Within r2SCAN, HfZrB₂ [R3m, rhombohedral] is found to have a formation energy of -0.77 eV per atom.
Within HSE06, Cu₂CdO₂ [C222, orthorhombic] is found to have a formation energy of -0.63 eV per atom.
Within PBEsol, L10 NiCu [P4/mmm] is found to have a formation energy of 0.05 eV per atom.
Within PBE+U, VSbO₄ [I4₁md, tetragonal] is found to have a formation energy of -2.10 eV per atom.
Within PW91, rutile OsO₂ is found to have a formation energy of -0.98 eV per atom. When it is measured, the formation enthalpy is -294.55 kJ/mol (298 K).
Within r2SCAN, Eu₂HF₄ [R-3m, rhombohedral] is found to have a formation energy of -3.48 eV per atom.
NaFe₂O₄ [I-4, tetragonal] was studied in r²SCAN+U, where its formation energy equals -1.46 eV per atom.
RbTlBi₂S₄ [P2/m, monoclinic] was studied in r2SCAN, where its formation energy equals -0.70 eV per atom.
Within r2SCAN, Hf₂TiCN₂ [P-3m1, trigonal] is found to have a formation energy of -1.65 eV per atom.
LaFeO₄ [I4₁/amd, tetragonal] was studied in r²SCAN+U, where its formation energy equals -2.17 eV per atom.
Within r²SCAN+U, Li4CoF7 [F-43m] is found to have a formation energy of -2.81 eV per atom.
Mn₃NiPt₂Sb₃ [Imm2, orthorhombic] was studied in r2SCAN, where its formation energy equals -0.52 eV per atom.
Within PBEsol, NaSrHg₂ [Fm-3m, cubic] is found to have a formation energy of -0.39 eV per atom.
Within r²SCAN+rVV10, CuCl [Pnnm, orthorhombic] is found to have a formation energy of -0.57 eV per atom. Experiment gives CuCl (nantokite, F-43m) a formation enthalpy of -137.2 kJ/mol (298 K).
Within PET-OMAD-S (machine-learned potential), Zn₄Te₃Se [P-43m, cubic] is found to have a formation energy of -0.46 eV per atom.
Within PBEsol, CuZn₂O₃ [I4/mmm, tetragonal] is found to have a formation energy of -1.07 eV per atom.
NiMn₂SbO₆ [P1, triclinic] was studied in PBE+U, where its formation energy equals -1.73 eV per atom.
Within r²SCAN+rVV10, Rb₄Sb₂O₅ [P2₁/m, monoclinic] is found to have a formation energy of -1.69 eV per atom.
Ni3Al2Sb2 [Cm] was studied in PBE, where its formation energy equals -0.31 eV per atom.
SnNbSe₂ [P-6m2, hexagonal] was studied in r2SCAN, where its formation energy equals -0.76 eV per atom.
Within r2SCAN, SiICl [C2/m, monoclinic] is found to have a formation energy of -0.72 eV per atom.
tetragonal TiH₂ was studied in r2SCAN, where its formation energy equals -0.54 eV per atom. When it is measured, the formation enthalpy is -144 kJ/mol (the most negative of five values that differ by 15%).
VIrSi [F-43m, cubic] was studied in r²SCAN+rVV10, where its formation energy equals -0.71 eV per atom.
Rb₂PbSnPo₄ [I-42m, tetragonal] was studied in r²SCAN+rVV10, where its formation energy equals -0.60 eV per atom.
Li₄(O₂)F₃ [R-3m, rhombohedral] was studied in r2SCAN, where its formation energy equals -2.44 eV per atom.
ZrTaS₂Se₂ [Pm, monoclinic] was studied in PET-MAD-S 1.6 (machine-learned potential) (remark: doubtful: it includes the strain energy of another functional's geometry), where its formation energy equals -1.34 eV per atom.
ScTl₃ [P6₃/mmc, hexagonal] (non-spin-polarized) was studied in r2SCAN, where its formation energy equals -0.06 eV per atom.
Within r²SCAN+rVV10, Na₃TlBr₃Cl [Pm-3m, cubic] is found to have a formation energy of -1.58 eV per atom.
Within r2SCAN, MgRu₂Sb [Fm-3m, cubic] is found to have a formation energy of -0.23 eV per atom.
Within r²SCAN+rVV10, Tl₃SeI [I4mm, tetragonal] is found to have a formation energy of -0.46 eV per atom.
Within r²SCAN+rVV10, CsBCl₄ [I4₁/amd, tetragonal] is found to have a formation energy of -1.62 eV per atom. Experimentally, CsBCl4 (phase not stated) has a formation enthalpy of -225 kcal/mol.
Within PBE, LaTeCl [P4/nmm, tetragonal] is found to have a formation energy of -1.99 eV per atom.